{"formula": "tetragonal Mn₂Co₂Ir₂AlSi", "sg": "P4̄m2, no. 115", "xc": "r²SCAN", "Mn 3d partial density of states at the Fermi level per eV per Mn atom": 0.45, "Co 3d partial density of states at the Fermi level per eV per Co atom": 0.29, "Ir 5d partial density of states at the Fermi level per eV per Ir atom": 0.34, "Al 3p partial density of states at the Fermi level per eV per Al atom": 0.12, "Si 3p partial density of states at the Fermi level per eV per Si atom": 0.10}
{"formula": "Sr6RhN", "sg": "C2/m", "xc": "r²SCAN+rVV10", "total magnetic moment per atom [μB/atom]": 0.02}
{"formula": "PdAl", "sg": "P213", "case": "(111) surface, ending in Pd over 3 Al and, on the other side, ending in Al over 3 Pd", "xc": "r²SCAN", "average surface energy [J m⁻²]": 1.84, "mean tensile surface stress averaged over in-plane directions [N/m]": 1.2}
{"formula": "tetragonal CsCa₄P₂As", "sg": "P4/mmm, no. 123", "xc": "r²SCAN", "density ρ [g/cm³]": 2.534, "mean nearest-neighbour (NN) spacing [Å]": 3.028, "lattice parameter a [Å]": 5.018, "c-axis length [Å]": 11.20, "mean bond length between the Ca site and its 4 nearest neighbours [Å]": 2.943}
{"formula": "monoclinic Sr₆Te₃Se₂S", "sg": "C2/m, no. 12", "xc": "r²SCAN+rVV10 and r²SCAN", "αh": 1.88, "binding energy E_pol of a hole polaron [meV]": 47, "polaron-renormalized hole effective mass [m0]": 0.90, "average ħω_LO [meV]": 25}
{"formula": "cubic Be₃Mn₃B₄O₁₃Br", "sg": "F4̄3c, no. 219", "xc": "a learned potential, on a structure that the potential relaxed and DFT didn't", "MLIP-relaxed volume (no DFT relaxation) [Å³ per atom]": 9.02, "MLIP formation energy (MLIP-relaxed structure, no DFT relaxation) [eV atom⁻¹]": -2.497, "energy relative to competing phases from a machine-learning potential, on a geometry optimized with the potential but not with DFT [meV atom⁻¹]": 68}
{"formula": "α-Fe2O3", "sg": "R-3c", "xc": "r²SCAN+rVV10", "single-crystal elastic constant C33 [GPa]": 314, "single-crystal elastic constant C44 [GPa]": 83.9, "single-crystal elastic constant C66 [GPa]": 92.6, "expt.": "C33 299.2 GPa (single crystal, 298 K, ultrasonic), C44 85 GPa (hematite, single crystal), C66 93.5 GPa (hematite, single crystal)"}
{"formula": "orthorhombic Ba₃HfF₁₀", "sg": "Cmcm, no. 63", "xc": "r²SCAN", "Ba rms displacement from equilibrium along a, ⟨u_a²⟩^(1/2), at 298 K [Å]": 0.094, "square root of the b-axis mean-square displacement of Ba at 298 K [Å]": 0.095, "r.m.s. amplitude of thermal vibration of Ba along the c-axis at T = 298 K [Å]": 0.108, "Hf rms displacement from equilibrium along a, ⟨u_a²⟩^(1/2), at 298 K [Å]": 0.077, "square root of the b-axis mean-square displacement of Hf at 298 K [Å]": 0.082, "r.m.s. amplitude of thermal vibration of Hf along the c-axis at T = 298 K [Å]": 0.076}
{"formula": "monoclinic Y₂Ti₂O₇", "sg": "C2/m, no. 12", "xc": "GW (G0W0 from r²SCAN)", "calculated Eg (direct) [eV]": 6.43, "quasiparticle renormalization factor Z at the VBM": 0.76, "quasi-particle pole strength at the conduction band bottom": 0.75, "bandgap calculated with spin–orbit coupling (SOC) [eV]": 6.37, "calculated minimum direct band gap with spin-orbit coupling [eV]": 6.43}
{"formula": "orthorhombic LaScW₂Fe₂", "sg": "Pmna, no. 53", "case": "superlattice with a 2 + 2 repeat", "xc": "v2-sregTM", "density of states within about 0.4 eV of the Fermi energy [states/eV per atom]": 0.968, "spin polarization near EF [%]": -5.66, "maximum site-projected spin moment [μ_B]": 0.943}
{"formula": "tetragonal Mg₄CuGa", "sg": "I422, no. 97", "case": "biaxially strained by -1.5% in the (100) plane", "xc": "r²SCAN", "lowest q = 0 optical phonon frequency ν_opt (minus sign if imaginary) [cm-1]": 114.7}
{"formula": "tetragonal Mg₂CoPtCu₄", "sg": "I4/mmm, no. 139", "xc": "GGA-PBEsol", "remark": "not the ground state", "lowest q = 0 optical phonon frequency ν_opt (minus sign if imaginary) [cm-1]": 79.50}